orthorhombic nickel gallate (Imma); Boltzmann equation in r2SCAN+U (remark: without scattering by spins); r2SCAN+U anisotropy ratio (max/min) of the lattice thermal conductivity at room temperature 1; smallest eigenvalue of the κ_lat tensor (r2SCAN+U, T = 300 K) 35.39 W m⁻¹ K⁻¹; Tr(κph)/3 at room temperature from the phonon Boltzmann equation at the r2SCAN+U level 35.99 W m⁻¹ K⁻¹; vs lab value: NiGa2O4 (alloy, Fd-3m): thermal conductivity 4 W/(m K) (film, 40 nm, 295 K, time-domain thermoreflectance)